NiSr2H5 (#107) by DFT (r2SCAN) → formation energy from the elements -0.53 eV per atom
Zr5Te6 (P63/mmc) by r²SCAN+rVV10 → formation energy from the elements -1.04 eV per atom
NH4LaCl4 (#88) by DFT (r2SCAN) → formation energy from the elements -1.50 eV per atom
Nb6Ta3LaSr3Te3O36 (#164) by DFT (r2SCAN) → formation energy from the elements -2.54 eV per atom
NaGeVSe3 (#11) by r²SCAN+rVV10 → formation energy from the elements -0.85 eV per atom
Mg4Ba9H (#87) by DFT (r2SCAN) → formation energy from the elements -0.09 eV per atom
MoReS4 (Pmmn) by HSE06+D3(BJ) → formation energy from the elements -0.76 eV per atom
USb2 (#129) by AM05 (remark: doubtful: it includes the strain energy of another functional's geometry) → formation energy from the elements -0.18 eV per atom [measured: formation enthalpy -176 kJ/mol, or -0.607 eV per atom (at 298 K, from a table of recommended values)]
Sn3HfS3Se5 (#156) by r²SCAN+D3(BJ) → formation energy from the elements -0.79 eV per atom
Bi5La8Te (#82) by DFT (r2SCAN) → formation energy from the elements -1.18 eV per atom
2H-SnS2 (P-3m1) by r²SCAN+rVV10 → formation energy from the elements -0.52 eV per atom [measured: formation enthalpy -40 kcal/mol (298 K)]
TcTlHBr6 (#1) by r²SCAN+rVV10 → formation energy from the elements -0.57 eV per atom
Cd3Cs2Cl8 (#12) by r²SCAN+rVV10 → formation energy from the elements -1.71 eV per atom
PuY2Rb2S6 (#12) by r²SCAN+rVV10 → formation energy from the elements -2.07 eV per atom
IrFeSi2 (#123) by BLYP (remark: doubtful: it includes the strain energy of another functional's geometry) → formation energy from the elements 0.03 eV per atom
Cs6CmS4 (P63mc) by r²SCAN+rVV10 → formation energy from the elements -1.44 eV per atom
NbAu3S2Se2 (#35) by DFT (r2SCAN) → formation energy from the elements -0.41 eV per atom
MgCuAgSiSe4 (#82) by AM05 → formation energy from the elements -0.49 eV per atom
Zr4S5Se3 (Cm) by r²SCAN+D3(BJ) → formation energy from the elements -1.57 eV per atom
ZnSn3Se4 (#38) by PET-OMat-S (machine-learned potential) → formation energy from the elements -0.41 eV per atom
ZnDyCsTe3 (#63) by r²SCAN+D3 → formation energy from the elements -1.30 eV per atom
PrCeLi2O2Se2 (#99) by DFT (r2SCAN) → formation energy from the elements -2.61 eV per atom
Au2BaSi (#59) by hybrid DFT (HSE06) → formation energy from the elements -0.43 eV per atom
OsAg3Br8 (#21) by r²SCAN+rVV10 → formation energy from the elements -0.30 eV per atom
TiLaC (#59) by PET-OMat-S (machine-learned potential) → formation energy from the elements -0.44 eV per atom
Ni2Ca3P3 (#63) by DFT (r2SCAN) → formation energy from the elements -1.04 eV per atom
LuH2Br (R-3m) by r²SCAN+rVV10 → formation energy from the elements -1.20 eV per atom
In5Au3Ag3Pd (#156) by DFT-PBEsol → formation energy from the elements -0.07 eV per atom
SnAlF5 (#71) by DFT (r2SCAN) → formation energy from the elements -3.15 eV per atom
GdVxCr1−xO3 (x = 0.5) (#62), configurationally random alloy by r²SCAN+U → formation energy from the elements -3.20 eV per atom
Ti2Si (P63/mmc) by PET-OMat-S (machine-learned potential) → formation energy from the elements -0.63 eV per atom
TiAs2 (Pnnm) by DFT (r2SCAN) → formation energy from the elements -0.69 eV per atom